orthorhombic Al5PtWTi (space group Pmm2) was studied in r2SCAN meta-GGA, where its volume per atom equals 15.1 Å^3/atom. Within r²SCAN0, trigonal MoBe35O36 (space group P3m1) is found to have a volume per atom of 6.9 Å^3/atom. Within DFT-LDA, rhombohedral Zr6CSb (space group R-3) is found to have a volume per atom of 19.8 Å^3/atom. Within optB86b-vdW, orthorhombic PdSb2 (space group Pnnm) (uniaxial strain ∥ [010]: +1.2%) is found to have a volume per atom of 24.1 Å^3/atom. In experiments on unstrained PdSb2 (Pa-3), the volume is 22.45 Å³/atom (diffraction).